Calculated properties

We ran r2SCAN+rVV10 on the Ag(001)–TiAl-ended Ti$_3$AlN(001) (antiperovskite type) interface and found that its work of separation is 2.40 J/m², its work of adhesion (at most twice the metal's surface energy) is 2.40 J/m², its contact angle is 31 degrees and its spacing is 2.26 Å. We ran r2SCAN meta-GGA on Ca$_2$Ru$_2$O$_7$ (101) in Ima2 (terminated by a half layer of O, with O and 2 O beneath, from the bulk band edges) and found that its surface ionization energy is 5.57 eV. When Zn$_2$TeO$_5$ in C2/c is calculated with r2SCAN meta-GGA, the electron mass (along [101]) is 0.27 m_e, the electron mass (along b) is 0.29 m_e and the electron mass (at 20° from [10−1]) is 0.30 m_e. We ran r2SCAN meta-GGA on Li$_4$(O$_2$)$_3$ in Cc and found that its magnetisation is 0.25 T and its spin polarisation at Fermi level is -100 %. When Ti$_3$CoPd$_2$Ge$_3$ in Amm2 is calculated with PET-OMat-S (machine-learned potential), the bulk modulus is 150 GPa. When Sc$_6$Te$_2$Se in C2/m is calculated with DFT (PBEsol), the density of states within about 0.4 eV of the Fermi level is 0.865 states/eV per atom. When BaCaZn (010) in C2/m (d$_{slab}$ = 8.8 Å) is calculated with r2SCAN meta-GGA, the surface energy is 0.45 J/m². We ran r2SCAN meta-GGA on Nb2RhAu2 in Immm and found that its interband ε2 (3 eV) is 18 and its interband ε2 (5 eV) is 12. When Ag$_4$O$_3$ in I4$_1$/amd is calculated with DFT (PBEsol), the formation energy is -0.07 eV per atom. We ran r2SCAN meta-GGA on YIn$_3$O$_6$ in P2$_1$/c and found that its magnetic moment is 0.00 μB per atom. We ran r2SCAN+rVV10 on Ba$_3$AgI$_2$ in C2/m and found that its energy above hull is 18 meV/atom, its cohesive energy is 3.24 eV/atom, its density is 5.06 g/cm³ and its formation energy with spin-orbit coupling is -1.107 eV/atom. When MoPt2-type VPt$_2$ (+2% (001) biaxial strain) is calculated with HSE06 hybrid DFT, the calculated band gap is 0.00 eV. When RbCuAl(PO$_4$)$_2$ in P2$_1$/c is calculated with r2SCAN+U, the energy above hull is 0.0 meV/atom and the density is 3.69 g/cm³. We ran r2SCAN meta-GGA on Cu$_2$HfP$_2$ in P$\bar{3}$m1 (under 2 GPa) and found that its lattice constant a is 3.765 Å, its lattice constant c is 6.105 Å, its density is 8.145 g/cm³, its mean distance to the nearest neighbour is 2.360 Å, its shortest distance from Cu to its first shell of neighbours is 2.288 Å and its longest distance from Cu to its first shell of neighbours is 2.368 Å. As measured, Cu2HfP2 (P-3m1) at ambient pressure has a = 3.799, c = 6.16 Å (powder). When MgBeTe2 in I-42d is calculated with r2SCAN+rVV10, the distance to the next valence band is 0.00 eV. We ran HSE06 hybrid DFT on Ba4Pt3O9 in P1 and found that its calculated band gap is 3.32 eV. When PtAu (10$\bar{1}$0) in P6$_3$/mmc (d$_{slab}$ = 14.5 Å) is calculated with r2SCAN meta-GGA, the surface energy is 1.09 J/m². When C9H10O4 in P1 is calculated with r2SCAN+rVV10, the elastic constant (C45) is -0.6 GPa, the elastic constant (C46) is 4.7 GPa and the elastic constant (C56) is -0.9 GPa. We ran r2SCAN+rVV10 on the Au(111)–MoN(10$\bar{1}$0) (δ-MoN type) interface and found that its work of separation is 1.74 J/m², its work of adhesion (at most twice the metal's surface energy) is 1.74 J/m², its contact angle is 65.3 degrees and its spacing is 1.99 Å. When epsilon-Ni$_3$N is calculated with HSE06 hybrid DFT, the density of states within about 0.4 eV of the Fermi level is 0.375 states/eV per atom. When BiIn$_2$GaS$_6$ (010) in P2$_1$/m (d$_{slab}$ = 5.7 Å) is calculated with HISS+SOC, the calculated band gap is 2.33 eV. When La6Cu8P8O3 in C222 is calculated with r2SCAN meta-GGA, the plasma frequency is 1.77 eV, the rms Fermi velocity is 3.80 ×10⁵ m/s, the resistivity times mean free path is 68.2 ×10⁻¹⁶ Ω m², the lowest plasma frequency is 0.64 eV, the highest plasma frequency is 2.12 eV and the resistivity times mean free path along best axis is 48.3 ×10⁻¹⁶ Ω m². We ran r2SCAN+rVV10 on glassy Ta$_{0.52}$Ba$_{0.19}$Ti$_{0.17}$Ge$_{0.12}$O$_{2.07}$ (remark: a learned potential made the glass) and found that its electronic dielectric constant is 3.98 and its static dielectric constant is 16.9. We ran LAK on SrLaPSe in R3m and found that its calculated smallest direct gap is 1.827 eV.